PET-OMAD-S (machine-learned potential) gives omega-phase Ti (under 12 GPa pressure) a lowest zone-center optical phonon frequency (negative if imaginary) of 113.3 1/cm, a mean coefficient of linear thermal expansion at room temperature of 7.639 10⁻⁶/K, a linear thermal expansion coefficient perpendicular to the c axis at room temperature of 1.768 10⁻⁶/K, an α$_c$ at room temperature of 19.38 10⁻⁶/K, a Grüneisen coefficient at a temperature of 300 K of 1.290 and a heat capacity at constant pressure (300 K) of 23.07 J/(mol K). In the lab, Ti (P6/mmm) at ambient pressure shows a linear thermal expansion coefficient of 8.36 10⁻⁶/K (polycrystal, 300 K, X-ray diffraction), a linear thermal expansion coefficient of 8.44 10⁻⁶/K (polycrystal, in the basal plane, 300 K, X-ray diffraction) and a linear thermal expansion coefficient of 8.25 10⁻⁶/K (polycrystal, along c, 300 K, X-ray diffraction). In the lab, Ti (P63/mmc) shows a Grüneisen parameter of 1.09 (zero-pressure value). In the lab, Ti (hcp, P63/mmc) at ambient pressure shows a heat capacity of 26 J/(mol K). a learned potential, harmonic, on a structure that the potential relaxed and DFT didn't predicts that orthorhombic IrSbS (space group Pmn2$_1$) (element: Sb) has a MLIP ratio of the top to the bottom of the first phonon gap (1 if gapless) of 1.06, an E$_{ZP}$ (ML potential) of 40.5 meV per atom, a vibrational entropy at 298 K by a learned potential of 83.1 J/(mol K), an average vibrational frequency of Sb from a machine-learning potential of 183 1/cm and a MLIP-predicted per-axis RMS thermal displacement of Sb atoms at 298 K of 0.058 angstrom. r2SCAN, harmonic predicts that tetragonal CsIBr (space group I4/mmm) has an upper-to-lower edge frequency ratio of the lowest phonon band gap (r2SCAN, 1 if no gap) of 1.32, a phonon zero-point energy computed with the r2SCAN functional of 11.5 meV per atom and a phonon entropy at 298 K calculated with r2SCAN of 177.9 J/(mol K). PBEsol, harmonic predicts that tetragonal Pd$_2$Be (space group I4/mmm) (element: Be) has a PBEsol first phonon gap edge ratio (upper/lower, 1 if gapless) of 1.75, a harmonic ZPVE at the GGA-PBEsol level of 43.4 meV per atom, a PBEsol vibrational entropy S$_{vib}$ at 298 K of 82.2 J/(mol K), a constant-volume heat capacity at 298 K (PBEsol, harmonic approximation) of 66.0 J/(mol K), an average Be vibrational frequency (PBEsol) of 396 1/cm and a single-axis r.m.s. vibration amplitude of beryllium at 298 K calculated with the PBEsol functional of 0.091 angstrom. PBEsol, quasi-harmonic to first order, at constant pressure, with the electrons' part, if any gives Si8BAs (space group P1) a C$_p$ at room temperature (PBEsol) of 196 J/(mol K). PBEsol, quasi-harmonic to first order, at constant pressure gives tetragonal U$_2$OsC$_2$ (space group I4/mmm) a C$_p$ at room temperature (PBEsol) of 110.5 J/(mol K). r2SCAN, harmonic predicts that rhombohedral Zr$_2$ReTc$_3$ (space group R-3m) has an upper-to-lower edge frequency ratio of the lowest phonon band gap (r2SCAN, 1 if no gap) of 1, a phonon zero-point energy computed with the r2SCAN functional of 27.8 meV per atom and a phonon entropy at 298 K calculated with r2SCAN of 211.8 J/(mol K). a learned potential, harmonic, at constant volume, on a structure that the potential relaxed and DFT didn't gives chalcopyrite AgGaSe2 (space group I-42d) (element: Ag) a constant-volume heat capacity C$_V$ at 298 K (MLIP, harmonic approximation) of 94.8 J/(mol K). PBEsol gives hcp Hf (under 1.5 GPa pressure) a lowest zone-center optical phonon frequency (negative if imaginary) of 78.18 1/cm, a mean coefficient of linear thermal expansion at room temperature of 6.017 10⁻⁶/K, a Grüneisen coefficient at a temperature of 300 K of 1.109, a heat capacity at constant pressure (300 K) of 25.14 J/(mol K) and an entropy at 298.15 K of 44.60 J/(mol K). In experiments on Hf (P63/mmc) at ambient pressure, the Grüneisen parameter is 1 and the standard entropy is 44 J/(mol K) (298 K). In experiments on Hf (hcp, P63/mmc) at ambient pressure, the heat capacity is 6.15 cal/(mol K) (298.15 K). In experiments on Hf (hexagonal, P63/mmc) at ambient pressure, the linear thermal expansion coefficient is 6 10⁻⁶/K. a learned potential, harmonic, at constant volume, on a structure that the potential relaxed and DFT didn't gives Na3Al3B4O12 (space group I-43d) (element: Na) a constant-volume heat capacity C$_V$ at 298 K (MLIP, harmonic approximation) of 339 J/(mol K). PBEsol gives trigonal MgCdS$_2$ (space group P3m1) a lowest zone-center optical phonon frequency (negative if imaginary) of 36.70 1/cm, a mean coefficient of linear thermal expansion at room temperature of 3.767 10⁻⁶/K, a linear thermal expansion coefficient perpendicular to the c axis at room temperature of 4.583 10⁻⁶/K, an α$_c$ at room temperature of 2.134 10⁻⁶/K, a Grüneisen coefficient at a temperature of 300 K of 0.425 and a heat capacity at constant pressure (300 K) of 90.40 J/(mol K). PBEsol predicts that MgO has a mean coefficient of linear thermal expansion at room temperature of 10.73 10⁻⁶/K, a Grüneisen coefficient at a temperature of 300 K of 1.569, a heat capacity at constant pressure (300 K) of 37.70 J/(mol K) and an entropy at 298.15 K of 27.48 J/(mol K). Measurements on it find a linear thermal expansion coefficient of 10.5 10⁻⁶/K (300 K, handbook value), a Grüneisen parameter of 1.515 (rock salt, 293 K), a heat capacity of 37.15 J/(mol K) (single crystal, 298 K, macrocrystal) and a standard entropy of 26.95 J/(mol K) (298 K, microcrystal). PET-OMAD-S (machine-learned potential) predicts that rock-salt MgS (under 5 GPa pressure) has a mean coefficient of linear thermal expansion at room temperature of 7.872 10⁻⁶/K, a Grüneisen coefficient at a temperature of 300 K of 1.078, a heat capacity at constant pressure (300 K) of 44.50 J/(mol K) and an entropy at 298.15 K of 47.00 J/(mol K). As measured, MgS (Fm-3m) at ambient pressure has a heat capacity of 45.6 J/(mol K) (298 K). As measured, MgS (cubic, Fm-3m) at ambient pressure has a linear thermal expansion coefficient of 14.6 10⁻⁶/K and a standard entropy of 50.3 J/(mol K) (298 K). PET-OMAD, harmonic (on a structure that the potential relaxed and DFT didn't) gives orthorhombic Na$_2$AuSb (space group Cmcm) (element: Na) a MLIP ratio of the top to the bottom of the first phonon gap (1 if gapless) of 1, an E$_{ZP}$ (ML potential) of 20.4 meV per atom, a vibrational entropy at 298 K by a learned potential of 178.4 J/(mol K), a constant-volume heat capacity C$_V$ at 298 K (MLIP, harmonic approximation) of 97.2 J/(mol K), an average vibrational frequency of Na from a machine-learning potential of 133 1/cm and a MLIP-predicted per-axis RMS thermal displacement of Na atoms at 298 K of 0.164 angstrom. a learned potential, quasi-harmonic to first order, at constant pressure, on a structure that the potential relaxed and DFT didn't gives Mg2Ir3Ge (space group P63/mmc) a constant-pressure heat capacity at room temperature from a machine-learning potential of 145.8 J/(mol K). PBEsol predicts that RhZn (space group Pm-3m) has a mean coefficient of linear thermal expansion at room temperature of 10.73 10⁻⁶/K, a Grüneisen coefficient at a temperature of 300 K of 2.136, a heat capacity at constant pressure (300 K) of 48.86 J/(mol K) and an entropy at 298.15 K of 64.54 J/(mol K). PET-OMAD-S (machine-learned potential) gives cubic Ga$_4$Sb$_3$P (space group P-43m) a mean coefficient of linear thermal expansion at room temperature of 6.736 10⁻⁶/K, a Grüneisen coefficient at a temperature of 300 K of 0.736, a heat capacity at constant pressure (300 K) of 188.40 J/(mol K) and an entropy at 298.15 K of 289.84 J/(mol K). PBEsol, harmonic predicts that hexagonal HfZr (space group P-6m2) has a PBEsol first phonon gap edge ratio (upper/lower, 1 if gapless) of 1, a harmonic ZPVE at the GGA-PBEsol level of 22.6 meV per atom and a PBEsol vibrational entropy S$_{vib}$ at 298 K of 80.6 J/(mol K). PBEsol gives hexagonal CaZn$_5$ (space group P6/mmm) a lowest zone-center optical phonon frequency (negative if imaginary) of 74.89 1/cm, a mean coefficient of linear thermal expansion at room temperature of 20.63 10⁻⁶/K, a linear thermal expansion coefficient perpendicular to the c axis at room temperature of 23.66 10⁻⁶/K, an α$_c$ at room temperature of 14.59 10⁻⁶/K, a Grüneisen coefficient at a temperature of 300 K of 1.867 and a heat capacity at constant pressure (300 K) of 150.00 J/(mol K). a learned potential, harmonic, on a structure that the potential relaxed and DFT didn't gives orthorhombic TiNF (space group Pmmn) a MLIP ratio of the top to the bottom of the first phonon gap (1 if gapless) of 1, an E$_{ZP}$ (ML potential) of 70.5 meV per atom and a vibrational entropy at 298 K by a learned potential of 52.8 J/(mol K). PET-OMat, harmonic (on a structure that the potential relaxed and DFT didn't) gives rhombohedral Ca$_2$Ni$_3$F$_{12}$ (space group R-3) a MLIP ratio of the top to the bottom of the first phonon gap (1 if gapless) of 1.14, an E$_{ZP}$ (ML potential) of 52.4 meV per atom, a vibrational entropy at 298 K by a learned potential of 396 J/(mol K) and a constant-volume heat capacity C$_V$ at 298 K (MLIP, harmonic approximation) of 357 J/(mol K). harmonic phonons (r2SCAN+U, with PBEsol+U's Born charges) predicts that Cs$_2$NaCeF$_6$ elpasolite has a first phononic bandgap edge ratio f$_{upper}$/f$_{lower}$ from r2SCAN+U (1 when there is no gap) of 1.38, a r2SCAN+U ZPE of 30.8 meV per atom, a phonon entropy at 298 K calculated with r²SCAN+U of 377 J/(mol K) and a phonon heat capacity at 298 K in the harmonic approximation (r2SCAN+U) of 232 J/(mol K). a learned potential, quasi-harmonic to first order, at constant pressure, on a structure that the potential relaxed and DFT didn't predicts that orthorhombic CaAuAl (space group Pnma) has a constant-pressure heat capacity at room temperature from a machine-learning potential of 72.3 J/(mol K). PBEsol predicts that tetragonal CaNi$_2$Si$_2$ (space group I4/mmm) has a lowest zone-center optical phonon frequency (negative if imaginary) of 141.0 1/cm, a mean coefficient of linear thermal expansion at room temperature of 11.76 10⁻⁶/K, a Grüneisen coefficient at a temperature of 300 K of 1.615, a heat capacity at constant pressure (300 K) of 114.95 J/(mol K) and an entropy at 298.15 K of 131.05 J/(mol K).